Calculated properties

When In4P3Bi (#121) is calculated with DFT-PBEsol, the arithmetic mean of the Voigt and Reuss shear moduli is 25.94 GPa, the Young's modulus (Voigt–Reuss–Hill average) is 67.42 GPa, the C11 is 79.23 GPa, the C12 is 44.33 GPa, the C13 is 44.72 GPa and the C33 is 78.35 GPa. We ran DFT-PBEsol on AlBAs2 (R3m) and found that its arithmetic mean of the Voigt and Reuss shear moduli is 59.87 GPa, its Young's modulus (Voigt–Reuss–Hill average) is 147.2 GPa, its C11 is 166.6 GPa, its C12 is 42.56 GPa and its C13 is 44.18 GPa. When the Y-Pb compound YPb3 (#221) is calculated with PET-OMAD-S (machine-learned potential), the arithmetic mean of the Voigt and Reuss shear moduli is 8.72 GPa, the Young's modulus (Voigt–Reuss–Hill average) is 24.82 GPa, the C11 is 55.04 GPa, the C12 is 52.51 GPa, the C44 is 23.36 GPa and the Poisson's ratio from the Hill-averaged bulk and shear moduli is 0.422. We ran PET-OMat-S (machine-learned potential) on the vanadium tantalum carbide VTaC2 (#187) and found that its arithmetic mean of the Voigt and Reuss shear moduli is 75.26 GPa, its Young's modulus (Voigt–Reuss–Hill average) is 203.7 GPa, its C11 is 311.8 GPa, its C12 is 264.9 GPa, its C13 is 87.44 GPa and its C33 is 581.3 GPa. Experimentally, KBr (Fm-3m) at ambient pressure has a C12 of 5.8 GPa (adiabatic). Experimentally, KBr (NaCl type, Fm-3m) at ambient pressure has a C11 of 35 GPa (single crystal) and a C44 of 5 GPa (single crystal). Experimentally, KBr (cubic, Fm-3m) at ambient pressure has a Young's modulus of 26.9 GPa (single crystal). Experimentally, KBr (rocksalt, Fm-3m) at ambient pressure has a shear modulus of 7.2 GPa. When rock-salt KBr (Fm-3m) (at 3 GPa) is calculated with DFT-PBE, the arithmetic mean of the Voigt and Reuss shear moduli is 9.81 GPa, the Young's modulus (Voigt–Reuss–Hill average) is 26.24 GPa, the C11 is 63.65 GPa, the C12 is 8.39 GPa and the C44 is 4.05 GPa. Experiment gives AlRu (Pm-3m) a shear modulus of 106 GPa (polycrystal, experimental column of Table 8). Experiment gives AlRu (B2, Pm-3m) a Young's modulus of 267 GPa. When the Al-Ru compound AlRu (#194) is calculated with MACE-MPA-0 (machine-learned potential), the arithmetic mean of the Voigt and Reuss shear moduli is 70.90 GPa, the Young's modulus (Voigt–Reuss–Hill average) is 187.3 GPa, the C11 is 250.3 GPa, the C12 is 102.2 GPa, the C13 is 152.2 GPa and the C33 is 276.4 GPa. Experimentally, Cu (Fm-3m) has a shear modulus of 45 GPa (approximate), a Young's modulus of 117 GPa (hard temper), a C11 of 170 GPa (fcc), a C12 of 121.4 GPa (cubic, single crystal, 298 K), a C44 of 75.3 GPa and a Poisson's ratio of 0.34 (isotropic). We ran GFN1-xTB (tight binding) on fcc copper and found that its arithmetic mean of the Voigt and Reuss shear moduli is 18.67 GPa, its Young's modulus (Voigt–Reuss–Hill average) is 51.55 GPa, its C11 is 87.10 GPa, its C12 is 64.51 GPa, its C44 is 26.14 GPa and its Poisson's ratio from the Hill-averaged bulk and shear moduli is 0.381. In the lab, NaI (Fm-3m) shows a shear modulus of 8.6 GPa (rock salt, single crystal, 295 K, Hill average of single-crystal constants, ultrasonic pulse), a Young's modulus of 22 GPa, a C11 of 30.35 GPa (single crystal), a C12 of 9.12 GPa (single crystal, 300 K) and a C44 of 7.37 GPa (single crystal, 293 K, ultrasonic). When rock-salt sodium iodide is calculated with DFT-PBEsol, the arithmetic mean of the Voigt and Reuss shear moduli is 9.38 GPa, the Young's modulus (Voigt–Reuss–Hill average) is 23.90 GPa, the C11 is 37.37 GPa, the C12 is 7.69 GPa and the C44 is 6.84 GPa.